Calculated properties

## Mg$_{2}$W$_{3}$O$_{8}$(10$\bar{1}$2) surface (space group P6$_{3}$mc)
DFT (r2SCAN) results
remark: may be polar
surface energy: 1.83 J/m²

## tetragonal Pt$_{2}$Si(112) on a cubic ScAuSn(110) substrate
r²SCAN+rVV10 results
shortest distance across: 2.55 Å
interface dipole: 1.17 eV

## amorphous HfAl2O5, Bi on Al's site
hybrid DFT (HSE06) results
remark: this method failed its lab check; a learned potential made the glass
standard deviation over sites of the transition level above valence band (+2/+1): 0.29 eV
standard deviation over sites of the transition level above valence band (+1/0): 0.36 eV
standard deviation over sites of the transition level above valence band (0/-1): 0.50 eV
standard deviation over sites of the transition level above valence band (+2/0): 0.32 eV

## ZnY$_{3}$N (space group Pmmm), at the lattice parameters of MgY$_{3}$N
PET-OMat-S (machine-learned potential) results
lowest optical phonon at the zone centre (negative if imaginary): 63.01 cm⁻¹

## AgP$_{3}$Se$_{6}$ (space group C2)
r²SCAN+rVV10 results
field gradient Vzz (Ag): 3.78 ×10²¹ V/m²
field gradient's asymmetry (Ag): 0.38

## Ti3NiRu2 (space group P4/mmm), 99Ru Mössbauer spectrum
DFT (r2SCAN) results
isomer shift against Ru metal (Ru): 0.06 mm/s
quadrupole coupling (Ru): 0.02 mm/s
field gradient Vzz (Ru): 0.21 ×10²¹ V/m²
field gradient's asymmetry (Ru): 0.00

## Na$_{6}$Sn$_{2}$Se$_{7}$ (space group C2/c)
r²SCAN+rVV10 results
volume: 27.4 Å³ per atom
measured: volume = 28.09 Å³/atom (diffraction)

## MnSe (space group Cmcm), on the lattice of TiSe
DFT (r2SCAN) results
density of states within about 0.4 eV of the Fermi level: 0.376 states/eV per atom
spin polarisation near the Fermi level: -5.25 %
largest spin moment on one atom: 4.336 μB

## Sr$_{5}$Si$_{7}$ (space group P$\bar{6}$2m)
DFT (r2SCAN) results
plasma frequency: 2.42 eV
rms Fermi velocity: 5.13 ×10⁵ m/s
resistivity times mean free path: 44.6 ×10⁻¹⁶ Ω m²
lowest plasma frequency: 0.81 eV
highest plasma frequency: 4.02 eV
resistivity times mean free path along best axis: 16.5 ×10⁻¹⁶ Ω m²

## BaPtGaSn$_{2}$ (space group I4mm)
DFT (r2SCAN) results
states at Fermi level with spin-orbit coupling: 0.31 per eV per atom

## ZrNiCuAl (space group P$\bar{6}$m2)
PET-OMat-S (machine-learned potential) results
shear modulus (Hill average): 59.31 GPa
Young's modulus (Hill average): 154.2 GPa
energy relative to the F-43m structure: 9.85 meV/atom
Poisson's ratio (Hill average): 0.300
longitudinal speed of sound in a polycrystal: 5.597 km/s
transverse speed of sound in a polycrystal: 2.994 km/s

## alpha-CaAlF5 (space group C2/c), (110) surface, ending in F over F and Ca, from the bulk band edges
hybrid DFT (HSE06) results
surface electron affinity: 0.83 eV